Calculated properties

We ran CHGNet 0.3.0 (machine-learned potential) on B2 NiAl (space group Pm3̄m, cubic) (remark: without LO-TO splitting) and found that its highest Γ-point phonon frequency is 145 1/cm.
When rhombohedral MoS₂ (uniaxially strained by +1.5% along [112̄0]) is calculated with BEEF-vdW (remark: without LO-TO splitting), the highest Γ-point phonon frequency is 450 1/cm. In the lab, unstrained MoS2 (P63/mmc) shows a highest zone-centre phonon of 470 cm⁻¹ (300 K, infrared reflectivity).
We ran PET-OMAD-S (machine-learned potential) on B1 YN (+1.5% biaxial strain parallel to (001)) (remark: without LO-TO splitting) and found that its highest Γ-point phonon frequency is 269 1/cm.
When Pb₂Zn₅S₅Te₂ (space group R3m, rhombohedral) is calculated with PET-OMat-S (machine-learned potential) (remark: without LO-TO splitting), the highest Γ-point phonon frequency is 306 1/cm.
We ran r2SCAN on filled skutterudite CeRu₄As₁₂ (remark: without LO-TO splitting) and found that its highest Γ-point phonon frequency is 265 1/cm.
When Hf₄Mn (space group I4/m, tetragonal) is calculated with r2SCAN (remark: without LO-TO splitting), the highest Γ-point phonon frequency is 220 1/cm.
When Ga₂Al₂As₃Bi (space group Cmm2, orthorhombic) is calculated with GFN1-xTB (tight binding) (remark: without LO-TO splitting), the highest Γ-point phonon frequency is 318 1/cm.
We ran r2SCAN on Mg₇Se₂Te₅ (space group R3m, rhombohedral) (remark: without LO-TO splitting) and found that its highest Γ-point phonon frequency is 317 1/cm.
When Ti3Ni4Bi4 (space group I-42m) is calculated with r2SCAN (remark: without LO-TO splitting), the highest Γ-point phonon frequency is 256 1/cm.
When CaMn₇O₁₂ (space group Im3̄, cubic) is calculated with r2SCAN+U (remark: without LO-TO splitting), the highest Γ-point phonon frequency is 592 1/cm.
We ran PBEsol on In₃AlSb₃As (space group Cm, monoclinic) (uniaxially strained by -1% along [100]) (remark: without LO-TO splitting) and found that its highest Γ-point phonon frequency is 321 1/cm.
When WAu (space group Cmme, orthorhombic) is calculated with PBEsol (remark: without LO-TO splitting), the highest Γ-point phonon frequency is 187 1/cm.
We ran PBEsol on Mg6SeTe5 (space group R3) (+3% biaxial strain in the (10-10) plane) (remark: without LO-TO splitting) and found that its highest Γ-point phonon frequency is 265 1/cm.
When Li₂InAlSeS₃ (space group P1, triclinic) (biaxially strained by +1.6% in the (001) plane, cell otherwise fixed) is calculated with HSE06 (remark: without LO-TO splitting), the highest Γ-point phonon frequency is 423 1/cm.
We ran PBEsol on ordered Sn₀.₃₇₅Ge₀.₆₂₅ (space group Amm2, orthorhombic) (remark: without LO-TO splitting) and found that its highest Γ-point phonon frequency is 242 1/cm.
When La₄N₂TeSe₂ (space group C2/m, monoclinic) is calculated with r2SCAN+rVV10 (remark: without LO-TO splitting), the highest Γ-point phonon frequency is 554 1/cm.
When Ga₂NAs (space group P4̄m2, tetragonal) (shear strain of +4.5% between the [110] and [001] directions) is calculated with PET-OMat-S (machine-learned potential) (remark: without LO-TO splitting), the highest Γ-point phonon frequency is 486 1/cm.
We ran HSE06 on cuprite Cu₂O (remark: without LO-TO splitting) and found that its highest Γ-point phonon frequency is 627 1/cm. Experiment gives it a highest zone-centre phonon of 605 cm⁻¹ (cuprite, single crystal, infrared reflectance with Kramers-Kronig transformation).
When CdZn2In2O6 (space group R3m) (-1.5% biaxial strain in the (11-20) plane) is calculated with r2SCAN (remark: without LO-TO splitting), the highest Γ-point phonon frequency is 689 1/cm.
When Zr₃Ir₂RhAl₃ (space group P6̄2m, hexagonal) is calculated with MACE-MPA-0 (machine-learned potential) (remark: without LO-TO splitting), the highest Γ-point phonon frequency is 307 1/cm.
When CuInZrS₃ (space group Cmcm, orthorhombic) is calculated with r2SCAN (remark: without LO-TO splitting), the highest Γ-point phonon frequency is 339 1/cm.
When Mg₂SnTe₄ (space group I4̄2m, tetragonal) is calculated with PBEsol (remark: without LO-TO splitting), the highest Γ-point phonon frequency is 260 1/cm.
We ran HSE06 on Zn₄SeS₂Te (space group Cm, monoclinic) (uniaxially strained by +3.6% along [100], zero transverse strain) (remark: without LO-TO splitting) and found that its highest Γ-point phonon frequency is 271 1/cm.
We ran r2SCAN on Eu(BH₄)₂ (space group Pbcn, orthorhombic) (remark: without LO-TO splitting) and found that its highest Γ-point phonon frequency is 2460 1/cm.